Simulation summary

As measured, BPO4 (P3221) has a volume of 9.48 Å³/atom (diffraction). Calculations on berlinite-type boron orthophosphate with GGA-PBE yield a mean atomic volume of 10.0 A^3/atom. When SrF2 (Fm-3m) is measured, the volume is 15.54 Å³/atom (diffraction). Calculations on PbCl2-type strontium difluoride with HSE yield a mean atomic volume of 14.9 A^3/atom. With r²SCAN, we obtain for ScCuPb [F-43m] a mean atomic volume of 20.8 A^3/atom. Calculations on LiMgAgSn [F-43m] with r²SCAN yield a mean atomic volume of 19.2 A^3/atom.